{"formula": "La₇InAl₇AsO₂₄", "sg": "P1, No. 1", "xc": "r²SCANh", "formation energy per atom [eV atom⁻¹]": -3.3}
{"formula": "CsOH·2H₂O (100) surface", "sg": "Pca2₁, No. 29", "case": "OH-terminated, with H and OH beneath", "xc": "r2SCAN", "energy of filled surface states above the top of the valence band [eV]": 0.41, "half the trace of the surface stress tensor (tensile positive) [N/m]": -0.1}
{"formula": "Y3Sc2SiTe5", "sg": "C2/m", "case": "-1.6% biaxial strain in the (010) plane", "xc": "HSEsol+SOC", "theoretical energy band gap [eV]": 0.0}
{"formula": "Pb2Se5", "sg": "P1", "xc": "r²SCAN+rVV10", "elastic stiffness C24 [GPa]": -3.1, "elastic stiffness C25 [GPa]": 3.5, "elastic stiffness C26 [GPa]": -3.4, "elastic stiffness C34 [GPa]": -4.6, "elastic stiffness C35 [GPa]": 3.4, "elastic stiffness C36 [GPa]": -1.2}
{"formula": "Ag₁₂SnSb₃", "sg": "Fmm2, No. 42", "xc": "GAM", "remark": "doubtful: it includes the strain energy of another functional's geometry", "ΔE_mix vs. Pmmn Ag₃Sn and Pmmn Ag₃Sb [meV per atom]": -0.076}
{"formula": "Ag2ZnAl3", "sg": "P63/mmc", "xc": "r2SCAN", "interband part of Im ε(ω) at a photon energy of 0.5 eV": 203, "interband part of Im ε(ω) at a photon energy of 0.75 eV": 109, "interband part of Im ε(ω) at a photon energy of 1 eV": 68, "interband part of Im ε(ω) at a photon energy of 1.25 eV": 53, "interband part of Im ε(ω) at a photon energy of 1.5 eV": 39, "interband part of Im ε(ω) at a photon energy of 2 eV": 25}
{"formula": "LiSr₃AlSb₂Se₂", "sg": "P2₁/c, No. 14", "xc": "r²SCAN+rVV10", "crystallographic density D_x [g/cm³]": 4.45, "energy above the convex hull of competing phases [meV per atom]": -4, "cohesive energy E_c [eV atom⁻¹]": 3.97}
{"formula": "CaAu₄ZnAl₂", "sg": "R3̄m, No. 166", "xc": "r2SCAN", "450 nm reflectance [%]": 65, "550 nm reflectance [%]": 69, "633 nm reflectance [%]": 75, "650 nm reflectance [%]": 76}
{"formula": "Li₄SnO₄", "sg": "Cmcm, No. 63", "xc": "r²SCAN shifted to the HSE06 gap", "direct absorption edge (α = 1 μm⁻¹) [eV]": 4.52, "theoretical offset of the absorption onset above the band gap [eV]": 0.02, "direct absorption edge (α = 10 μm⁻¹) [eV]": 4.91, "coefficient of direct absorption for 589 nm light [per μm]": 0.00, "ideal PCE at 0.5 μm absorber thickness (direct transitions only) [%]": 0.0}
{"formula": "Rh₂Ge₃", "sg": "C2/m, No. 12", "xc": "r2SCAN", "ε′(633 nm)": 11, "Im(ε) at 633 nm": 21}
{"formula": "CoRh₆Ga", "sg": "C2/m, No. 12", "xc": "r2SCAN", "electronic density of states at the Fermi level N(E_F) [per eV per atom]": 0.73}
{"formula": "rock-salt ScN", "sg": "Fm-3m", "case": "-3% biaxial strain in the (110) plane", "measured": "unstrained ScN (Fm-3m): volume 10.94 Å³/atom (diffraction)", "xc": "r2SCAN", "volume per atom [Å³ per atom]": 11}
{"formula": "MgZn₂Ga", "sg": "Cmcm, No. 63", "xc": "r2SCAN", "interband part of Im ε(ω) at a photon energy of 3 eV": 17, "interband part of Im ε(ω) at a photon energy of 5 eV": 2.5}
{"formula": "CuHg₂BS₄", "sg": "I4̄, No. 82", "xc": "r2SCAN", "V_zz at the S nucleus [×10²¹ V/m²]": 7.83, "η_Q(S)": 0.50, "unsigned quadrupole coupling constant (QCC) of S [MHz]": 13.1, "highest zero-field quadrupole resonance frequency of the S nuclei [MHz]": 6.83}
{"formula": "V2PdCu", "sg": "P4/mmm", "xc": "MACE-MPA-0 (machine-learned potential)", "formation energy per atom [eV atom⁻¹]": 0.0}
{"formula": "Fm-3m Rh(111) on I41/amd WB(001)", "xc": "r²SCAN+rVV10", "work of separation W_sep [J/m^2]": 5.47, "d_min (film–substrate) [Å]": 2.14, "Φ(Rh) − Φ(WB) [eV]": 0.64}
{"formula": "ordered Sc₀.₈In₀.₂N", "sg": "I4/m, No. 87", "xc": "r2SCAN", "wavenumber of the lowest-lying optical phonon at the Brillouin zone centre (negative if imaginary) [cm^-1]": 170.8, "κ_l,avg (300 K) [W m-1 K-1]": 15.17, "in-plane (⊥ c) lattice thermal conductivity at room temperature [W m-1 K-1]": 14.68, "phonon thermal conductivity along the c-axis at room temperature [W m-1 K-1]": 16.14, "orientation-averaged phonon thermal conductivity at room temperature for isotopically pure material [W m-1 K-1]": 15.18}
{"formula": "Sc₂V₃Ge₄", "sg": "Pnma, No. 62", "xc": "r2SCAN", "electronic density of states at the Fermi level N(E_F) [per eV per atom]": 0.37}
{"formula": "AuGaO₂", "sg": "R3̄m, No. 166", "xc": "r²SCAN + spin-orbit coupling", "remark": "The undoped crystal's own electrons and holes change the coefficient by 10 μV/K or more up to 10¹⁸ per cm³ at 300 K, up to 10²⁰ at 600 K and up to 10²⁰ at 900 K, and the second set's often at heavier doping and lower temperature too. Those values hang on the gap, and on giving electrons and holes the same relaxation time. r2SCAN usually makes a gap too narrow. HSE06 gives these bands a gap of 0.94 eV", "intrinsic Seebeck coefficient at room temperature with DOS scattering [μV K⁻¹]": -286, "intrinsic Seebeck coefficient at 600 K with DOS scattering [μV K⁻¹]": -182, "intrinsic Seebeck coefficient at 900 K with DOS scattering [μV K⁻¹]": -147}
{"formula": "Ni₅PdSe₈", "sg": "F4̄3m, No. 216", "xc": "r2SCAN", "elastic stiffness C11 [GPa]": 127, "elastic stiffness C12 [GPa]": 74.9, "elastic stiffness C44 [GPa]": 32.8}
{"formula": "chalcopyrite cadmium silicon phosphide", "case": "antisite Cd on the P sublattice", "xc": "HSE06", "remark": "further charges may be stable", "ZPL energy for hole capture by the 0 charge state [eV]": 1.35, "d_FC (hole capture, initial charge state 0) [eV]": 0.25, "⟨ħω⟩ (h⁺ capture, initial q = 0) [meV]": 27, "lower bound on the Huang–Rhys factor S for hole capture in charge state 0": 9.1, "classical activation energy for non-radiative capture of a hole by the defect with charge 0 [eV]": 1.23, "luminescence peak if a centre of charge 0 captures a hole radiatively [eV]": 1.10}
{"formula": "CaNi₂Al₅", "sg": "Immm, No. 71", "xc": "r2SCAN", "volume per atom [Å³ per atom]": 17}
{"formula": "CaPt7Sb2P2", "sg": "I4/mmm", "xc": "r2SCAN", "B_0 [GPa]": 143}
{"formula": "Sc4SbTe3", "sg": "I4/mmm", "xc": "r2SCAN", "superconducting gap Δ [meV]": 0.038, "London penetration length [nm]": 58, "superconducting coherence length [nm]": 2100, "phonon-enhanced Sommerfeld coefficient [mJ/(K² mol of formula units)]": 15, "spin-summed Fermi-level DOS [per eV per atom]": 0.56, "plasma frequency ω_p [eV]": 4.0}